DFT results

When unstrained Cu3AsS4 (Pmn21) is measured, the band gap is 1.24 eV. DFT-HSE06 predicts that Cu3AsS4 (P-43m) (+1% biaxial strain in the (111) plane) (remark: doubtful) has a theoretical bandgap energy of 0.4 eV.

DFT-r2SCAN gives tetragonal Hf₂MnCo₅B₂ (P4/mbm) a worst-axis resistivity scaling figure of merit ρ0 × λ of 40.2 ×10⁻¹⁶ Ω m² and a spin polarization of the current of 46 %.

PBEsol+SOC gives tetragonal Mn₂PtPdNi₂ (P4/mmm) (at 4 GPa) a mean density of states in a window of roughly ±0.2 eV centred on EF of 1.065 states/eV per atom, a highest spin moment of any atom of 3.504 μB and a maximum absolute local orbital moment of 0.039 μB.

DFT-r2SCAN predicts that tetragonal Zr₄ZnP (P4/mcc) has a P–P nearest-neighbor distance of 2.71 Å, a Zn–Zn nearest-neighbor distance of 2.71 Å and a dNN(Zr–P) of 2.76 Å.

DFT-r2SCAN gives trigonal Ba₃SrTa₂O₉ (P3̄m1) a basal-plane hole effective mass of 2.6 m0 and a hole effective mass along the c axis of 3.9 m0.

DFT-r2SCAN gives hexagonal Li₆WP₄ (P6₃mc) an EFG tensor eigenvalue Vzz for W of 0.054 ×10²¹ V/m² and an EFG asymmetry parameter η at the W site of 0.00.

the Bethe-Salpeter equation for an X-ray absorption spectrum (on r2SCAN's bands) gives tetragonal AgHg₂GaS₄ (I4̄2m) a Bethe–Salpeter S 1s photoabsorption cross section at the lowest-energy peak of 0.25 Mb.

a learned potential, harmonic, on a structure that the potential relaxed and DFT didn't predicts that orthorhombic CuCdGaS₃ (C222₁) has a lowest Γ-point optical phonon frequency from a machine-learned potential (negative if imaginary) of 56 cm⁻¹, a highest Γ-point phonon frequency without LO-TO splitting (machine-learning potential) of 366 cm⁻¹, a minimum phonon frequency over cell-doubling q-points with a machine-learned interatomic potential (negative values denote imaginary frequencies) of 41 cm⁻¹, a largest imaginary phonon frequency from a machine-learning potential (given as negative, 0 if none) of 0 cm⁻¹, a highest phonon frequency from a machine-learned interatomic potential of 385 cm⁻¹ and an average phonon frequency from a machine-learning interatomic potential of 207 cm⁻¹.

r2SCAN, with independent particles predicts that tetragonal LiY₃Se₄ (I4/mmm) (gap: HSE06, wavelength: 248, period: 100, width: 30, height: 150) has a film n at 248 nm of 2.84 and a 248 nm k value of the film of 1.40.

r2SCAN+rVV10 shifted to the HSE06 gap predicts that monoclinic BaAgScSe₃ (P2₁/m) has a static index of refraction (electronic only) of 2.66, a clamped-ion dielectric permittivity ε(∞) of 7.09, a real refractive index (589 nm) of 2.96, an optical anisotropy Δn in the long-wavelength limit of 0.077, a birefringence Δn at 589 nm of 0.177 and an absorption threshold for vertical transitions at α = 1 μm⁻¹ of 2.06 eV.

r2SCAN+rVV10 gives orthorhombic Y₂TeSe₂ (Immm) (T = 300 K) a median speed of the phonons responsible for heat conduction along the hardest heat-flow direction of 1.5 km s⁻¹ and a median lifetime of heat-carrying phonons along the direction of lowest thermal conductivity of 16 ps.

HSE06+BSE predicts that TaPO5 (P4/nmm) has a binding energy of the lowest Q = 0 exciton of 1.280 eV, a lowest dipole-allowed exciton energy of 5.227 eV and a refractive index n at 589 nm with electron-hole interaction of 2.020.

In experiments on AgInTe2 (I-42d), the Debye temperature is 156 K (calorimetric, low-temperature heat capacity). r2SCAN+rVV10 gives chalcopyrite silver indium telluride a phonon cut-off frequency ν_max of 179 cm⁻¹, a zone-center wavenumber νLO of the highest longitudinal mode of 179 cm⁻¹, a phonon band center of 103 cm⁻¹, a first-moment Debye temperature of 197 K, a largest frequency gap in the phonon band structure of 21 cm⁻¹ and a ZPE of 19.1 meV/atom.

DFT-r2SCAN predicts that rock salt yttrium monosulfide has a ⟨ε2^inter⟩ (800–2500 nm) of 1.7.

vdW-DF3-opt1 gives SnCN2 (R-3m) (on the lattice of ZnCN2) a mean density of states in a window of roughly ±0.2 eV centred on EF of 0.151 states/eV per atom and a mean Fermi velocity ⟨vF⟩ of 6.550 10⁵ m/s.

DFT-HSE06 predicts that Mn2Ti3O8 (C2/m) has a maximum local magnetic moment of 4.23 μB, a magnetization of 0.00 T and an energy advantage of parallel spin alignment over the best alternative arrangement of -3 meV per magnetic atom.